First-principles data

With DFT (r2SCAN), we obtain for orthorhombic InZn$_{4}$Ag$_{3}$ (Pmma, orthorhombic) an energy above the convex hull of 67 meV atom⁻¹, a cohesive energy E$_{c}$ of 2.10 eV atom⁻¹, a DOS at the Fermi level of 0.25 per eV per atom, an unrenormalised electronic heat capacity coefficient of 4.72 mJ/(mol K²) and a crystal density of 8.84 g/cm3.
Calculations on tetragonal tribarium silicate (Ba3SiO5) (I4/mcm, tetragonal) with r2SCAN, harmonic yield a ratio of the frequencies just above and just below the lowest phonon gap in r2SCAN (1 for a gapless spectrum) of 1.16, a zero-point vibrational energy (ZPVE) from the r2SCAN meta-GGA of 57.2 meV atom⁻¹ and a harmonic vibrational entropy at 298 K from r2SCAN of 248.4 J/(mol K).
Calculations on tetragonal PtNi$_{2}$Si (I4/mcm, tetragonal) with DFT (r2SCAN) yield an energy above the convex hull of 19 meV atom⁻¹, a cohesive energy E$_{c}$ of 5.40 eV atom⁻¹, a DOS at the Fermi level of 0.27 per eV per atom, an unrenormalised electronic heat capacity coefficient of 2.56 mJ/(mol K²), a crystal density of 11.83 g/cm3 and a ΔE$_{f}$ with SOC of -0.482 eV atom⁻¹.
Calculations on tetragonal Ga$_{4}$Au$_{3}$NiCa$_{2}$ (P$\bar{4}$m2, tetragonal) with DFT (r2SCAN) yield an energy above the convex hull of 69 meV atom⁻¹, a cohesive energy E$_{c}$ of 3.60 eV atom⁻¹, a DOS at the Fermi level of 0.42 per eV per atom, an unrenormalised electronic heat capacity coefficient of 9.9 mJ/(mol K²), a crystal density of 8.70 g/cm3 and a ΔE$_{f}$ with SOC of -0.577 eV atom⁻¹.
With DFT (r2SCAN), we obtain for orthorhombic Au$_{2}$Pd$_{5}$V (Pbam, orthorhombic) an energy above the convex hull of 7 meV atom⁻¹, a cohesive energy E$_{c}$ of 4.20 eV atom⁻¹, a DOS at the Fermi level of 0.52 per eV per atom, an unrenormalised electronic heat capacity coefficient of 9.76 mJ/(mol K²), a crystal density of 13.14 g/cm3 and a ΔE$_{f}$ with SOC of -0.203 eV atom⁻¹.
Calculations on TiSbSe3 (Pnma) with r2SCAN+rVV10 yield an energy above the convex hull of 45 meV atom⁻¹, a cohesive energy E$_{c}$ of 4.00 eV atom⁻¹, a DOS at the Fermi level of 0.12 per eV per atom, an unrenormalised electronic heat capacity coefficient of 1.35 mJ/(mol K²), a crystal density of 5.52 g/cm3 and a ΔE$_{f}$ with SOC of -0.830 eV atom⁻¹.
Experiment gives Ni2LaP2 (I4/mmm) a Sommerfeld coefficient of 7.4 mJ/(mol K²) (at low temperatures, from the heat capacity, on a polycrystal). With PBEsol+DMFT, we obtain for tetragonal Ni$_{2}$LaP$_{2}$ (I4/mmm, tetragonal) (external pressure of 7.5 GPa) a γ$_{el}$ of 4.550 mJ/(mol K²).
Measurements on FeB (Pnma) find a heat capacity of 50.21 J/(mol K) (298.15 K). Calculations on orthorhombic iron monoboride (FeB) (Cmcm, orthorhombic) with DFT (r2SCAN) yield a molar heat capacity at constant volume at 50 K of 2.0 J/(mol K), a molar heat capacity at constant volume at 100 K of 11.4 J/(mol K), a molar heat capacity at constant volume at 200 K of 26.6 J/(mol K), a molar heat capacity at constant volume at 298 K of 35.6 J/(mol K), a molar heat capacity at constant volume at 600 K of 45.4 J/(mol K) and a molar heat capacity at constant volume at 1000 K of 48.2 J/(mol K).
With DFT (r2SCAN), we obtain for IrPtZn2 (P4/mmm) an energy above the convex hull of 21 meV atom⁻¹, a cohesive energy E$_{c}$ of 4.35 eV atom⁻¹, a DOS at the Fermi level of 0.28 per eV per atom, an unrenormalised electronic heat capacity coefficient of 2.64 mJ/(mol K²), a crystal density of 15.61 g/cm3 and a ΔE$_{f}$ with SOC of -0.387 eV atom⁻¹.
With DFT (r2SCAN), we obtain for monoclinic ZrHf$_{5}$N$_{6}$ (C2/m, monoclinic) an energy above the convex hull of 41 meV atom⁻¹, a cohesive energy E$_{c}$ of 7.41 eV atom⁻¹, a DOS at the Fermi level of 0.29 per eV per atom, an unrenormalised electronic heat capacity coefficient of 8.3 mJ/(mol K²), a crystal density of 12.66 g/cm3 and a ΔE$_{f}$ with SOC of -1.889 eV atom⁻¹.
As measured, unstrained MoB (phase not stated) has a Sommerfeld coefficient of 2.32 mJ/(mol K²). Calculations on beta-MoB (Cmcm) (+1% biaxial strain in the (100) plane) with PBEsol+DMFT yield a γ$_{el}$ of 2.380 mJ/(mol K²).
With r2SCAN+rVV10, we obtain for monoclinic PaY$_{2}$K$_{3}$S$_{6}$ (C2/m, monoclinic) an energy above the convex hull of 43 meV atom⁻¹, a cohesive energy E$_{c}$ of 5.09 eV atom⁻¹, a DOS at the Fermi level of 0.49 per eV per atom, an unrenormalised electronic heat capacity coefficient of 13.8 mJ/(mol K²), a crystal density of 3.88 g/cm3 and a ΔE$_{f}$ with SOC of -2.027 eV atom⁻¹.
With DFT (r2SCAN), we obtain for orthorhombic TiPdO$_{4}$ (Cmmm, orthorhombic) an energy above the convex hull of 26 meV atom⁻¹, a cohesive energy E$_{c}$ of 5.22 eV atom⁻¹, a DOS at the Fermi level of 0.019 per eV per atom, an unrenormalised electronic heat capacity coefficient of 0.24 mJ/(mol K²) and a crystal density of 5.74 g/cm3.
Calculations on CaIr2 (P63/mmc) with DFT (r2SCAN) yield an energy above the convex hull of 0.0 meV atom⁻¹, a cohesive energy E$_{c}$ of 5.99 eV atom⁻¹, a DOS at the Fermi level of 0.70 per eV per atom, an unrenormalised electronic heat capacity coefficient of 4.92 mJ/(mol K²), a crystal density of 13.28 g/cm3 and a ΔE$_{f}$ with SOC of -0.550 eV atom⁻¹.
With DFT (r2SCAN), we obtain for Er2Al3Ge4 (Cmce) an energy above the convex hull of 62 meV atom⁻¹, a DOS at the Fermi level of 0.23 per eV per atom, an unrenormalised electronic heat capacity coefficient of 4.95 mJ/(mol K²) and a crystal density of 6.90 g/cm3.
Calculations on tetragonal Rh$_{5}$Mg$_{4}$Sc (P4/mmm, tetragonal) with DFT (r2SCAN) yield an energy above the convex hull of 16 meV atom⁻¹, a cohesive energy E$_{c}$ of 4.42 eV atom⁻¹, a DOS at the Fermi level of 0.43 per eV per atom, an unrenormalised electronic heat capacity coefficient of 10.0 mJ/(mol K²) and a crystal density of 7.22 g/cm3.
With DFT (r2SCAN), we obtain for tetragonal Pd$_{12}$MgSc$_{3}$ (P4/mmm, tetragonal) an energy above the convex hull of 3 meV atom⁻¹, a cohesive energy E$_{c}$ of 4.70 eV atom⁻¹, a DOS at the Fermi level of 0.71 per eV per atom, an unrenormalised electronic heat capacity coefficient of 26.9 mJ/(mol K²) and a crystal density of 9.57 g/cm3.
Calculations on gamma′-Co$_{3}$W with DFT (r2SCAN) yield an energy above the convex hull of 147 meV atom⁻¹, a cohesive energy E$_{c}$ of 5.39 eV atom⁻¹, a DOS at the Fermi level of 0.32 per eV per atom, an unrenormalised electronic heat capacity coefficient of 3.04 mJ/(mol K²), a crystal density of 13.22 g/cm3 and a ΔE$_{f}$ with SOC of 0.151 eV atom⁻¹.
Calculations on SrMnC (P4/nmm) with r2SCAN+rVV10 yield an energy above the convex hull of 47 meV atom⁻¹, a cohesive energy E$_{c}$ of 4.44 eV atom⁻¹, a DOS at the Fermi level of 0.24 per eV per atom, an unrenormalised electronic heat capacity coefficient of 1.68 mJ/(mol K²) and a crystal density of 4.70 g/cm3.
Calculations on tetragonal Mn$_{5}$NiN$_{5}$ (P4/mmm, tetragonal) with r2SCAN, harmonic, at constant volume yield a C$_{V}$(298 K) from r2SCAN harmonic phonons of 222 J/(mol K).
With DFT (r2SCAN), we obtain for tetragonal InNi$_{2}$Zr$_{2}$ (P4/mbm, tetragonal) an energy above the convex hull of 0.0 meV atom⁻¹, a cohesive energy E$_{c}$ of 5.16 eV atom⁻¹, a DOS at the Fermi level of 0.56 per eV per atom, an unrenormalised electronic heat capacity coefficient of 6.60 mJ/(mol K²) and a crystal density of 8.04 g/cm3.
With DFT (r2SCAN), we obtain for Nb4NiGa (P4/mcc) an energy above the convex hull of 28 meV atom⁻¹, a cohesive energy E$_{c}$ of 5.78 eV atom⁻¹, a DOS at the Fermi level of 0.76 per eV per atom, an unrenormalised electronic heat capacity coefficient of 10.74 mJ/(mol K²) and a crystal density of 8.46 g/cm3.
With DFT (r2SCAN), we obtain for rhombohedral AlNi$_{2}$Y (R$\bar{3}$m, rhombohedral) an energy above the convex hull of 22 meV atom⁻¹, a cohesive energy E$_{c}$ of 4.80 eV atom⁻¹, a DOS at the Fermi level of 0.61 per eV per atom, an unrenormalised electronic heat capacity coefficient of 5.72 mJ/(mol K²) and a crystal density of 5.80 g/cm3.
Calculations on rhombohedral BiAlO3 (R3c) with DFT (r2SCAN) yield a molar heat capacity at constant volume at 50 K of 17.5 J/(mol K), a molar heat capacity at constant volume at 100 K of 37.5 J/(mol K), a molar heat capacity at constant volume at 200 K of 74.0 J/(mol K), a molar heat capacity at constant volume at 298 K of 95.0 J/(mol K), a molar heat capacity at constant volume at 600 K of 115.5 J/(mol K) and a molar heat capacity at constant volume at 1000 K of 121.5 J/(mol K).
Calculations on hexagonal Sc$_{3}$O (P6$_{3}$/mcm, hexagonal) with DFT (r2SCAN) yield an energy above the convex hull of 32 meV atom⁻¹, a cohesive energy E$_{c}$ of 5.31 eV atom⁻¹, a DOS at the Fermi level of 0.78 per eV per atom, an unrenormalised electronic heat capacity coefficient of 7.32 mJ/(mol K²) and a crystal density of 3.42 g/cm3.
With DFT (r2SCAN), we obtain for Y₃MnGa₃Ge₂ (P6̄2m) an energy above the convex hull of 61 meV atom⁻¹, a cohesive energy E$_{c}$ of 4.25 eV atom⁻¹, a DOS at the Fermi level of 0.43 per eV per atom, an unrenormalised electronic heat capacity coefficient of 9.18 mJ/(mol K²) and a crystal density of 6.31 g/cm3.
With PBEsol+DMFT, we obtain for tetragonal vanadium phosphide (VP) (I4$_{1}$md, tetragonal) a γ$_{el}$ of 0.612 mJ/(mol K²).
Calculations on orthorhombic Zn$_{3}$CuTi$_{2}$ (Fmmm, orthorhombic) with DFT (r2SCAN) yield an energy above the convex hull of 54 meV atom⁻¹, a cohesive energy E$_{c}$ of 3.15 eV atom⁻¹, a DOS at the Fermi level of 0.43 per eV per atom, an unrenormalised electronic heat capacity coefficient of 6.12 mJ/(mol K²) and a crystal density of 6.77 g/cm3.
With DFT (r2SCAN), we obtain for cubic Ga$_{3}$RhY (Pm$\bar{3}$m, cubic) an energy above the convex hull of 42 meV atom⁻¹, a cohesive energy E$_{c}$ of 4.38 eV atom⁻¹, a DOS at the Fermi level of 0.44 per eV per atom, an unrenormalised electronic heat capacity coefficient of 5.15 mJ/(mol K²) and a crystal density of 7.66 g/cm3.
With r2SCAN+rVV10, we obtain for rhombohedral InGe$_{6}$Te$_{8}$ (R$\bar{3}$, rhombohedral) an energy above the convex hull of 107 meV atom⁻¹, a cohesive energy E$_{c}$ of 3.16 eV atom⁻¹, a DOS at the Fermi level of 0.50 per eV per atom, an unrenormalised electronic heat capacity coefficient of 17.5 mJ/(mol K²), a crystal density of 5.71 g/cm3 and a ΔE$_{f}$ with SOC of -0.025 eV atom⁻¹.
With PBEsol+DMFT, we obtain for monoclinic NiVGe (P2$_{1}$/m, monoclinic) a γ$_{el}$ of 5.145 mJ/(mol K²).
With DFT (r2SCAN), we obtain for orthorhombic Al$_{2}$ZnPt$_{2}$RhZr$_{3}$ (Amm2, orthorhombic) an energy above the convex hull of 15 meV atom⁻¹, a cohesive energy E$_{c}$ of 5.71 eV atom⁻¹, a DOS at the Fermi level of 0.59 per eV per atom, an unrenormalised electronic heat capacity coefficient of 12.42 mJ/(mol K²), a crystal density of 9.37 g/cm3 and a ΔE$_{f}$ with SOC of -0.992 eV atom⁻¹.